Simulation summary

* EuNi4Cu (Cmmm): r²SCAN+U, with Eu²⁺ and U = 5 eV r2SCAN+U energy of the lowest unoccupied 4f state 8.9 eV, highest filled 4f level in r2SCAN+U -0.7 eV
* BaCdZn (Imm2): r²SCAN E_form -0.28 eV atom⁻¹
* 1% CdTe-alloyed ZnTe:As (N_As = 10^17.5 cm⁻³, T_growth = 700 °C, anion share = 0): r²SCAN log10 p (cm^-3) 17.43, dopant supersaturation -0.996 eV
* tetragonal intermetallic Eu₂PdTl (P4/mmm): r²SCAN atomic volume 27.0 A^3/atom
* orthorhombic rubidium oxide Rb₂O₂ (Immm): r²SCAN mass density 3.81 g/cm³, cohesive energy of the solid 2.92 eV atom⁻¹ [measured: density = 3.8 g/cm³ (orthorhombic, 298 K)]
* Li2MgIn (F-43m): r²SCAN mass density 3.24 g/cm³, decomposition energy (negative if stable) -17 meV/atom, cohesive energy of the solid 2.11 eV atom⁻¹, DOS at EF 0.28 per eV per atom
* hausmannite (Mn₃O₄): r²SCAN atomic volume 10.9 A^3/atom [measured: volume = 11.22 Å³/atom (diffraction)]
* perovskite F₃KMg: HSE06 calculated band gap 9.46 eV
* Ti2N (R-3m), (11-20) surface, 6.0 Å film: PET-MAD-S 1.6 (machine-learned potential) specific surface energy 3.04 J m⁻²
* trigonal N₂SiZn (P3m1): PET-OMAD-S+D3(BJ) (machine-learned potential) atomic volume 10.3 A^3/atom
* TaNbRu2 (P4/mmm): PET-OMAD-S (machine-learned potential) lowest optical-branch frequency at the BZ center (negative for an imaginary mode) 111.7 cm^-1
* CuMnVS4 (P-42c): r²SCAN net magnetic moment μ 0.00 μB per atom
* trigonal tantalum tungsten molybdenum phosphide TaWMoP₃ (P3m1): PET-OMat-S (machine-learned potential) elastic modulus C44 181.1 GPa, Voigt-Reuss-Hill Poisson ratio ν_VRH 0.235, vL (polycrystal) 6.215 km s⁻¹, transverse acoustic velocity vT in polycrystalline form 3.659 km s⁻¹, Debye temperature (elastic) 489.7 K
* orthorhombic cesium potassium tin fluoride CsKSnF₄ (Pnma): r²SCAN atomic volume 21.7 A^3/atom
* KLa2I5 (I4/mcm): HSE06+D3 E_form -1.61 eV atom⁻¹
* cubic intermetallic YAg(110) (Pm3̄m): r²SCAN specific surface energy 1.08 J m⁻²
* tetragonal barium hafnium lead oxide Ba₃HfPb₂O₉ (P4/mmm): PBE atomic volume 15.9 A^3/atom
* otavite (CCdO₃) (R3̄c): PBE atomic volume 12.1 A^3/atom [measured: volume = 11.39 Å³/atom (diffraction)]
* cubic nickel boride NiB (P2₁3): r²SCAN mass density 7.25 g/cm³, cohesive energy of the solid 5.46 eV atom⁻¹, DOS at EF 0.22 per eV per atom [measured: NiB (CrB type, Cmcm): density = 7.13 g/cm³]
* ScOI (Pmmn): r²SCAN E_form -2.79 eV atom⁻¹
* Lu3Zr7Pt6 (Amm2): r²SCAN E_form -0.97 eV atom⁻¹
* monoclinic Ge₂N₄Si (Cc), uniaxial [010] strain of -3%: PBEsol calculated band gap 2.59 eV
* chalcopyrite LiInSe2 (I-42d): HSEsol net magnetic moment μ 0.00 μB per atom
* orthorhombic potassium hafnium phosphide K₂HfP₂ (Ibam): PBE mass density 3.30 g/cm³, decomposition energy (negative if stable) 6 meV/atom, cohesive energy of the solid 3.73 eV atom⁻¹